r²SCAN predicts that SrAl2TeO6 [C2/c] (remark: without LO-TO splitting) has a highest phonon wavenumber at q = 0 (without LO–TO splitting) of 860 cm⁻¹.
PET-OMAD-S (machine-learned potential) predicts that MgSO4 [Pmn2_1] (remark: without LO-TO splitting) has a highest phonon wavenumber at q = 0 (without LO–TO splitting) of 1206 cm⁻¹. When MgSO4 (Pnma) is measured, the highest zone-centre phonon is 1256 cm⁻¹ (powder, Raman spectroscopy).
r²SCAN predicts that ZnGaPS [R3m] (remark: without LO-TO splitting) has a highest phonon wavenumber at q = 0 (without LO–TO splitting) of 375 cm⁻¹.
HISS+SOC gives BaW2S6 [C2/m] (remark: without LO-TO splitting) a highest phonon wavenumber at q = 0 (without LO–TO splitting) of 451 cm⁻¹.
r2SCAN+rVV10 gives ordered Mg0.5Zn0.5Se [P-4m2] (remark: without LO-TO splitting) a highest phonon wavenumber at q = 0 (without LO–TO splitting) of 311 cm⁻¹.
GGA-PBEsol gives MoSi2-type Au2Al (remark: without LO-TO splitting) a highest phonon wavenumber at q = 0 (without LO–TO splitting) of 198 cm⁻¹.
GGA-PBEsol gives Al6AsSb5 [Pmm2] (remark: without LO-TO splitting) a highest phonon wavenumber at q = 0 (without LO–TO splitting) of 343 cm⁻¹.
r2SCAN+rVV10 predicts that Tl2ZrSe3 [P2_1/m] (remark: without LO-TO splitting) has a highest phonon wavenumber at q = 0 (without LO–TO splitting) of 227 cm⁻¹.
r²SCAN predicts that SrTi2Ir3 [P4/mmm] (remark: without LO-TO splitting) has a highest phonon wavenumber at q = 0 (without LO–TO splitting) of 337 cm⁻¹.
MACE-MPA-0 (machine-learned potential) gives NaAuPbSe2 [P2/c] (remark: without LO-TO splitting) a highest phonon wavenumber at q = 0 (without LO–TO splitting) of 217 cm⁻¹.
GGA-PBEsol gives Ca2Zn3Si [R-3m] (remark: without LO-TO splitting) a highest phonon wavenumber at q = 0 (without LO–TO splitting) of 240 cm⁻¹.
HSE gives MgZnP [C2/m] (remark: without LO-TO splitting) a highest phonon wavenumber at q = 0 (without LO–TO splitting) of 332 cm⁻¹.
r²SCAN gives SrCaTi2O6 [Pmc2_1] (remark: without LO-TO splitting) a highest phonon wavenumber at q = 0 (without LO–TO splitting) of 828 cm⁻¹.
r2SCAN+rVV10 gives 2H-TaTe2 (remark: without LO-TO splitting) a highest phonon wavenumber at q = 0 (without LO–TO splitting) of 218 cm⁻¹.
r²SCAN gives LaAl12O19 [P6_3mc] (remark: has imaginary modes; without LO-TO splitting) a highest phonon wavenumber at q = 0 (without LO–TO splitting) of 815 cm⁻¹.
HSE predicts that InGa3P3As [Amm2] (+1% axial strain in the [001] direction) (remark: without LO-TO splitting) has a highest phonon wavenumber at q = 0 (without LO–TO splitting) of 364 cm⁻¹.
GGA-PBEsol predicts that GeSi2 [P2/m] (remark: without LO-TO splitting) has a highest phonon wavenumber at q = 0 (without LO–TO splitting) of 489 cm⁻¹.
GGA-PBEsol gives Sr2PdAuN [P4/mmm] (remark: doubtful; without LO-TO splitting) a highest phonon wavenumber at q = 0 (without LO–TO splitting) of 684 cm⁻¹.
GGA-PBEsol predicts that LuScAs2O8 [I-4m2] (sheared by +4.5% between the [001] and [100] axes) (remark: without LO-TO splitting) has a highest phonon wavenumber at q = 0 (without LO–TO splitting) of 892 cm⁻¹.
r2SCAN+U gives BaV(BO3)2 [R-3] (remark: without LO-TO splitting) a highest phonon wavenumber at q = 0 (without LO–TO splitting) of 1220 cm⁻¹.
MACE-MPA-0 (machine-learned potential) predicts that LiAg2Si [Fm-3m] (remark: without LO-TO splitting) has a highest phonon wavenumber at q = 0 (without LO–TO splitting) of 341 cm⁻¹.
r2SCAN+rVV10 predicts that C10H8AgClN2 [C2/c] (remark: without LO-TO splitting) has a highest phonon wavenumber at q = 0 (without LO–TO splitting) of 3179 cm⁻¹.
DFT-LDA predicts that Zr3SSe5 [P3m1] (at 4 GPa) (remark: without LO-TO splitting) has a highest phonon wavenumber at q = 0 (without LO–TO splitting) of 332 cm⁻¹.
r²SCAN predicts that La2Pd2AsPO2 [P4mm] (remark: without LO-TO splitting) has a highest phonon wavenumber at q = 0 (without LO–TO splitting) of 398 cm⁻¹.
r2SCAN+U predicts that CoSc2TiO6 [R3] (remark: without LO-TO splitting) has a highest phonon wavenumber at q = 0 (without LO–TO splitting) of 682 cm⁻¹.
rev-vdW-DF2 gives InAlS2Se [Cmc2_1] (remark: without LO-TO splitting) a highest phonon wavenumber at q = 0 (without LO–TO splitting) of 463 cm⁻¹.
DFT-LDA predicts that ZnBiI [Cmcm] (+1.6% uniaxial strain along [001], other dimensions held) (remark: without LO-TO splitting) has a highest phonon wavenumber at q = 0 (without LO–TO splitting) of 198 cm⁻¹.
r²SCAN predicts that BiTiRuO6 [P312] (remark: without LO-TO splitting) has a highest phonon wavenumber at q = 0 (without LO–TO splitting) of 665 cm⁻¹.
r²SCAN gives CaBiVO5 [Pbca] (remark: without LO-TO splitting) a highest phonon wavenumber at q = 0 (without LO–TO splitting) of 944 cm⁻¹.
GGA-PBEsol gives CsKBrI [R3m] (uniaxial ε_[0001] = +2%, ε⊥ = 0) (remark: without LO-TO splitting) a highest phonon wavenumber at q = 0 (without LO–TO splitting) of 108 cm⁻¹.
r²SCAN gives PdNi2Ga [P4/mmm] (remark: without LO-TO splitting) a highest phonon wavenumber at q = 0 (without LO–TO splitting) of 265 cm⁻¹.
r²SCAN predicts that Nb2CSb [P63/mmc] (on the lattice of Hf2CSb) (remark: without LO-TO splitting) has a highest phonon wavenumber at q = 0 (without LO–TO splitting) of 547 cm⁻¹.